First-principles data

rhombohedral InGaN2 (space group R3m), +1.5% uniaxial strain along [0001]
functional: DFT-PBEsol
cell volume per atom: 13 Å^3/atom

hcp K
functional: PET-MAD-S 1.6 (machine-learned potential)
cell volume per atom: 77 Å^3/atom
lab value: K (Im-3m): volume = 75.62 Å³/atom (diffraction)

rhombohedral Rb2LiVCl6 (space group R-3m)
functional: r²SCAN+U
cell volume per atom: 25 Å^3/atom

tetragonal USbAs (space group P4/nmm)
functional: DFT-r2SCAN
cell volume per atom: 25 Å^3/atom
lab value: volume = 24.32 Å³/atom (diffraction)

rhombohedral Sr3UO6 (space group R3)
functional: DFT-r2SCAN
cell volume per atom: 17 Å^3/atom
lab value: Sr3UO6 (P21/c): volume = 16.09 Å³/atom (diffraction)

CdZnTe2 (space group R3m)
functional: DFT (LDA)
cell volume per atom: 30 Å^3/atom

trigonal KAcPo2 (space group P3m1)
functional: r²SCAN+rVV10
cell volume per atom: 49 Å^3/atom

2H-SiC (space group P63mc), -1.6% biaxial strain in the (11-20) plane
functional: DFT-PBEsol
cell volume per atom: 10 Å^3/atom
lab value: unstrained SiC (P63mc): volume = 10.34 Å³/atom (diffraction)

hexagonal WC (space group P-6m2)
functional: PET-OMAD-S (machine-learned potential)
cell volume per atom: 10 Å^3/atom
lab value: volume = 10.32 Å³/atom (diffraction)

hexagonal TiMn6Ga2Ge4 (space group P6/mmm)
functional: DFT-PBE
cell volume per atom: 14 Å^3/atom

VF2 (space group Fm-3m)
functional: DFT-PBE
cell volume per atom: 12 Å^3/atom
lab value: VF2 (P42/mnm): volume = 12.44 Å³/atom (diffraction)

tetragonal Lu4NbTl3 (space group I4/mcm)
functional: DFT-r2SCAN
cell volume per atom: 24 Å^3/atom